Computed values

Crystal	Symmetry	Theory	Equilibrium volume at 300 K (r2SCAN + phonons) [Å³/atom]	measured
CdAl4As4S	R3m	r2SCAN, at 300 K with vibrations	23.42	-
Ag4Zn	I4/m	r2SCAN, at 300 K with vibrations	16.99	-
AgIn3As2S2	P-4m2	r2SCAN+rVV10, at 300 K with vibrations	26.27	-
LaThCo4B4	P4/mmm	r2SCAN, at 300 K with vibrations	12.99	-
ScAlB3	Cmcm	r2SCAN, at 300 K with vibrations	10.03	-
Nb3Rh	Pm-3n	r2SCAN, at 300 K with vibrations	17.15	volume = 16.73 Å³/atom (diffraction)
Cu8Ge	I4/mmm	r2SCAN, at 300 K with vibrations	12.03	-
CaRh6Si3As	P-6m2	r2SCAN, at 300 K with vibrations	14.84	-
Sc3Au4Zn2	Amm2	r2SCAN, at 300 K with vibrations	18.62	-